Simulation summary

Task: estimate the r²SCAN+rVV10 result for monoclinic SrLa<sub>4</sub>Se<sub>5</sub> (C2/m, #12).
Answer: atomic volume 28.4 Å^3/atom

Q: What does r²SCAN+rVV10 give for tetragonal NiFeTe<sub>2</sub> (P-4m2, #115)?
A: The atomic volume is 22.5 Å^3/atom.

Q: What does MACE-MPA-0 (machine-learned potential) give for rhombohedral BaRu<sub>2</sub>Sn (R-3m, #166)?
A: The atomic volume is 26.4 Å^3/atom.

Q: What does DFT (PBEsol) give for hcp zinc?
A: The atomic volume is 14.2 Å^3/atom.
Experiment gives Zn (P63/mmc) a volume of 15.21 Å³/atom (diffraction).

Q: What does r2SCAN meta-GGA give for orthorhombic La<sub>3</sub>Ag<sub>3</sub>Al<sub>8</sub> (Immm, #71)?
A: The atomic volume is 21.1 Å^3/atom.

Q: What does r2SCAN meta-GGA give for hexagonal TiS (titanium monosulfide) (P-6m2, #187)?
A: The atomic volume is 14.8 Å^3/atom.
Measurements on TiS (R-3m) find a volume of 14.86 Å³/atom (diffraction).

Task: estimate the PET-MAD-S 1.6 (machine-learned potential) result for MgHg2Se2S (P1).
Answer: atomic volume 27.3 Å^3/atom

Task: estimate the r²SCAN+U result for orthorhombic Ce<sub>3</sub>EuO<sub>4</sub>Cl<sub>4</sub> (Pmm2, #25).
Answer: atomic volume 18.7 Å^3/atom

Task: estimate the HSE06 hybrid DFT result for rhombohedral VB<sub>2</sub> (vanadium diboride) (R-3m, #166) (+0.8% uniaxial strain along [0001]).
Answer: atomic volume 8.2 Å^3/atom
Experiment gives unstrained VB2 (P6/mmm) a volume of 7.93 Å³/atom (295 K, diffraction).

Task: estimate the r2SCAN meta-GGA result for orthorhombic InAl<sub>3</sub>P<sub>4</sub> (Pmm2, #25).
Answer: atomic volume 21.6 Å^3/atom

Task: estimate the DFT (PBEsol) result for tetragonal BaCrNiAs<sub>2</sub> (I-4m2, #119) (at 12 GPa).
Answer: atomic volume 17.5 Å^3/atom

Task: estimate the PET-OMat-S (machine-learned potential) result for FeCu2 (P21/m) (remark: not the ground state).
Answer: atomic volume 11.8 Å^3/atom

Task: estimate the r2SCAN meta-GGA result for orthorhombic BiNbO<sub>4</sub> (bismuth niobate) (Pbcn, #60).
Answer: atomic volume 14.2 Å^3/atom
Experiment gives BiNbO4 (P-1) a volume of 13.55 Å³/atom (diffraction).

Q: What does N12 give for cubic Be<sub>4</sub>Se<sub>3</sub>O (P-43m, #215) (+2% uniaxial strain along [110])?
A: The atomic volume is 13.7 Å^3/atom.

Q: What does rev-vdW-DF2 give for CoTeCl (C2/m)?
A: The atomic volume is 21.1 Å^3/atom.

Q: What does r2SCAN meta-GGA give for tetragonal V<sub>4</sub>GaGe (P4/mmm, #123)?
A: The atomic volume is 13.6 Å^3/atom.

Q: What does DFT (PBEsol) give for Zr6RuRh (I4/mmm) (-1.2% biaxial strain in the (001) plane)?
A: The atomic volume is 19.3 Å^3/atom.

Task: estimate the r2SCAN meta-GGA result for orthorhombic Hf<sub>4</sub>Ta<sub>4</sub>SiGe<sub>3</sub> (Amm2, #38).
Answer: atomic volume 18.1 Å^3/atom

Q: What does r²SCAN+rVV10 give for tetragonal Ba<sub>4</sub>Bi<sub>2</sub>N (I4/mmm, #139)?
A: The atomic volume is 37.3 Å^3/atom.

Task: estimate the r2SCAN meta-GGA result for orthorhombic Li<sub>4</sub>Th<sub>3</sub>Si<sub>4</sub> (Immm, #71).
Answer: atomic volume 19.6 Å^3/atom

Task: estimate the r2SCAN meta-GGA result for Sr2Fe2OS2Cl2 (I4/mmm) (-1% uniaxial strain along [001]).
Answer: atomic volume 19.2 Å^3/atom

Q: What does r2SCAN meta-GGA give for tetragonal InGa<sub>2</sub>Sn (P4/mmm, #123)?
A: The atomic volume is 22.5 Å^3/atom.

Task: estimate the r²SCAN+rVV10 result for Na2AgBi (Cmcm).
Answer: atomic volume 26.8 Å^3/atom

Task: estimate the r2SCAN meta-GGA result for YMg2Ge2 (I4/mmm).
Answer: atomic volume 20.9 Å^3/atom